Calculated properties

RhNi₃Cu₄ (space group I4/mmm), under 15 GPa pressure by PBEsol+DMFT → electronic heat capacity coefficient 57.800 mJ/(mol K²)
Pd₃Si (space group Pm3̄m) by PBEsol+DMFT → electronic heat capacity coefficient 1.560 mJ/(mol K²)
TiFe₂In (space group P4/mmm) by PBEsol+DMFT → electronic heat capacity coefficient 56.88 mJ/(mol K²)
CrP2, (100) film, about 7 Å thick, with W for the outermost Cr by PBEsol+DMFT → electronic heat capacity coefficient 2.802 mJ/(mol K²)
HfTiSe₂Te₂ (space group P2/m) by PBEsol+DMFT → electronic heat capacity coefficient 3.498 mJ/(mol K²)
Zn₃Pt₆CoNi₂ (space group C2/m), constrained to the Mg₃Pt₆CoNi₂ lattice by PBEsol+DMFT → electronic heat capacity coefficient 210.2 mJ/(mol K²)
Ti₃MoAl₂ (space group P4/mmm) by PBEsol+DMFT → electronic heat capacity coefficient 9.738 mJ/(mol K²)
full-Heusler ScCo₂Sn by PBEsol+DMFT → electronic heat capacity coefficient 37.188 mJ/(mol K²)
PdTeSe (space group Pmn21) by PBEsol+DMFT → electronic heat capacity coefficient 3.183 mJ/(mol K²)
Ta3Co4Cu (space group Pmmm) by PBEsol+DMFT → electronic heat capacity coefficient 31.360 mJ/(mol K²)
GdFe2B2 (space group I4/mmm), (101) surface, 10.0 Å film by PBEsol+DMFT → electronic heat capacity coefficient 19.030 mJ/(mol K²)
trimanganese silicide (Mn3Si) (space group P4/mmm) by PBEsol+DMFT → electronic heat capacity coefficient 44.72 mJ/(mol K²) [measured: Mn3Si (Fm-3m): Sommerfeld coefficient = 68.8 mJ/(mol K²) (roughly, at low temperatures, from the heat capacity, on a polycrystal)]
Y₂TaNbSn₂ (space group P4̄m2) by PBEsol+DMFT → electronic heat capacity coefficient 19.026 mJ/(mol K²)
Nb₄SbSe₈ (space group F4̄3m) by PBEsol+DMFT → electronic heat capacity coefficient 43.16 mJ/(mol K²)
MgNb₂B₆ (space group P6/mmm) by PBEsol+DMFT → electronic heat capacity coefficient 4.122 mJ/(mol K²)
CrRuFe₂ (space group P4/mmm) by PBEsol+DMFT → electronic heat capacity coefficient 20.528 mJ/(mol K²)
RuCoCuAl (space group P4mm), +1.5% shear, axes [001] and [110] by PBEsol+DMFT → electronic heat capacity coefficient 19.096 mJ/(mol K²)
Ta₇Ni (space group I4/mmm) by PBEsol+DMFT → electronic heat capacity coefficient 12.944 mJ/(mol K²)
Nb8Ir (space group Fmmm), (010) surface, 9.7 Å film by PBEsol+DMFT → electronic heat capacity coefficient 28.062 mJ/(mol K²)
RuTiAl (space group I4mm), +6.75% shear, axes [110] and [001] by PBEsol+DMFT → electronic heat capacity coefficient 15.666 mJ/(mol K²)
Cu₂AuGaSe₄ (space group I4̄2m), biaxial ε∥ = +1%, (100) plane by PBEsol+DMFT → electronic heat capacity coefficient 14.648 mJ/(mol K²)
Hf₂Mo₃ (space group R3̄m) by PBEsol+DMFT → electronic heat capacity coefficient 11.810 mJ/(mol K²)
LaNi₂SbN (space group Cmcm) by PBEsol+DMFT → electronic heat capacity coefficient 10.245 mJ/(mol K²)
BaNi₂Si (space group R3̄m) by PBEsol+DMFT → electronic heat capacity coefficient 9.340 mJ/(mol K²)